Calculations on Fe2Ni2Ir (P4/nmm) with r2SCAN yield a formation energy from the elements of -0.07 eV per atom.
Experimentally, Ag2HgI4 (I-4) has a band gap of 2.45 eV (nanostructure, diffuse reflectance). Calculations on beta-silver tetraiodomercurate(II) with r2SCAN yield a r2SCAN E_g w/o SOC of 1.58 eV.
With r2SCAN, we obtain for Hf5ZnSb3 (P63/mcm) a DOS at the Fermi level of 0.41 per eV per atom.
Calculations on Sn2Ge5C (Cmm2, #35) (+0.8% biaxial strain parallel to (100)) with PBEsol yield a softest optical mode frequency at q = 0 (negative if unstable) of 56.99 1/cm.
Calculations on BiCd4O(BO3)3 (Cm, #8) with r2SCAN yield an electron density-of-states effective mass of 1.1 m₀, a conduction band effective density of states N_c at 300 K of 3e+19 cm^-3, an energy separation to the next conduction band of 0.92 eV, a hole eff. mass of 3.8 m₀, a m_h* (DOS) of 5.9 m₀ and a valence-band effective DOS at 300 K of 3.6e+20 cm^-3.
With r2SCAN, we obtain for WFeP (P21/m) a Drude plasma energy ħΩ_p of 1.79 eV, an rms electron group velocity at E_F of 1.50 ×10⁵ m/s, a resistivity–mean free path product (ρλ) of 25.1 ×10⁻¹⁶ Ω m², a smallest principal plasma frequency of 1.51 eV, an ω_p,max of 2.11 eV and a ρ × λ (best axis) of 19.4 ×10⁻¹⁶ Ω m².
With r2SCAN, we obtain for Al substituting for In (site 2 of 2) in In4Ga2P3Sb3 (P1) (1 in 8) a length of lattice vector a of 6.036 Å, a unit cell dimension b of 6.073 Å, a c of 9.496 Å, an average bond length at the dopant site (4 nearest neighbors) of 2.562 Å and a ΔV/V (per-atom volumes) of -1.649 %.
With r2SCAN, we obtain for Na3AlCr2S6 (C2/m) an occupation n_3p per Al atom of 1.7, an occupation n_3d per Cr atom of 4.7, a VBM-referenced center of mass of the occupied Cr 3d partial DOS of -1.77 eV, an occupation n_3p per S atom of 4.9 and a VBM-referenced center of mass of the occupied S 3p partial DOS of -2.40 eV.
Calculations on the (102) surface of chalcopyrite AgGaSe2 (I-42d) with r2SCAN+rVV10 yield a surface energy σ of 0.51 J/m2.
As measured, MgPSe3 (R-3) has a volume of 23.91 Å³/atom (diffraction). With r2SCAN+D3(BJ), we obtain for MgPSe3 (R-3) a volume per atom of 23.7 Å³ per atom.
With rev-vdW-DF2, we obtain for In3Se2S (P3m1, #156) (pressurized to 1.5 GPa) a volume per atom of 27.4 Å³ per atom.
Calculations on B4SbAs3 (P-43m) with HSE06 yield a calculated electronic band gap of 1.70 eV.
With r2SCAN+rVV10 with HSE06 band edges, we obtain for a Se monovacancy in barium triselenide (P-421m, #113) (4e site, x = 0.19, y = 0.69, z = 0.48, in the growth limit that most favours the defect) (remark: further charges may be stable) an E_f(q = 0, E_F = E_VBM) of 0.82 eV.
Calculations on the La-Rh-Bi compound La4Rh7Bi6 (Im-3m, #229) with r2SCAN yield a La-site V_zz of 17.2 ×10²¹ V/m², a (V_xx − V_yy)/V_zz at the La site of 0.00, a La NQCC (absolute value) of 85.4 MHz, a highest-frequency La NQR line of 18.3 MHz, a Bi-site V_zz of 28.0 ×10²¹ V/m² and a (V_xx − V_yy)/V_zz at the Bi site of 0.00.
With HSE06, we obtain for a substitutional Co impurity at the Ga site in In0.1429Ga0.1429Zn0.1429O0.5714 glass (remark: this method failed its lab check; a learned potential made the glass) a site-to-site standard deviation of the ε(+1/0) transition level relative to the valence band maximum of 0.20 eV and a site-to-site standard deviation of the ε(0/-1) transition level relative to the valence band maximum of 0.25 eV.
With r2SCAN, we obtain for hexagonal lanthanum(III) oxide (P-3m1, #164) (+3.6% shear deformation between [0001] and [11-20]) a softest optical mode frequency at q = 0 (negative if unstable) of 100.3 1/cm, a mean phonon thermal conductivity κ_ph at a temperature of 300 K of 3.694 W/mK, an in-plane (⊥ c) lattice thermal conductivity at 300 K of 3.821 W/mK, a c-axis κ_lat at 300 K of 3.439 W/mK and an orientation-averaged phonon thermal conductivity at 300 K for isotopically pure material of 3.695 W/mK.
Calculations on the V-Ir-Pt compound V2Ir3Pt3 (Pm, #6) with r2SCAN yield a stiffness matrix element C11 of 492 GPa, a stiffness matrix element C12 of 212 GPa, a stiffness matrix element C13 of 196 GPa, a stiffness matrix element C22 of 520 GPa, a stiffness matrix element C23 of 193 GPa and a stiffness matrix element C33 of 508 GPa.
Calculations on the barium indium phosphide Ba3In2P4 (Pnnm, #58) with r2SCAN+rVV10 yield a stiffness matrix element C44 of 43.4 GPa, a stiffness matrix element C55 of 31.3 GPa and a stiffness matrix element C66 of 23.4 GPa.
With r2SCAN+D3(BJ), we obtain for a neutral Ti monovacancy in Zr2Ti2Se5Te3 (P1, #1) (36-atom cell, chemical potentials of the pure elements) (remark: doubtful: it includes the strain energy of another functional's geometry) a defect formation enthalpy ΔH_f of 5.06 eV.
With r2SCAN, we obtain for the Mg-V-Ni compound Mg2VNi9 (P4/mmm, #123) a 3d-projected local density of states at the Fermi level per eV per vanadium atom of 0.56 and a 3d-projected local density of states at the Fermi level per eV per nickel atom of 0.52.
With r2SCAN, we obtain for SnGe3Si6 (Imm2, #44) a softest optical mode frequency at q = 0 (negative if unstable) of 59.53 1/cm.
With r2SCAN, we obtain for the copper aluminum germanide Cu12Al3Ge (P4/mmm, #123) an occupation n_3d per Cu atom of 9.7, a normalized first moment of the occupied Cu 3d projected density of states about E_F of -3.51 eV, an occupation n_3p per Al atom of 2.7, a normalized first moment of the occupied Al 3p projected density of states about E_F of -4.14 eV, an occupation n_4s per Ge atom of 1.6 and a normalized first moment of the occupied Ge 4s projected density of states about E_F of -9.17 eV.
With HSE06, we obtain for Li3Ga(BO3)2 (P-1, #2) a calculated electronic band gap of 6.20 eV.
With r2SCAN, we obtain for the Zr-Pd-Zn compound Zr3PdZn3 (Imm2, #44) a shear modulus of elasticity of 41.4 GPa, a Young's modulus (Y) of 111 GPa, a transverse contraction ratio of 0.34, a mass density of 7.53 g cm⁻³, a bulk modulus under hydrostatic loading of 113 GPa and a universal anisotropy index A^U of 0.66.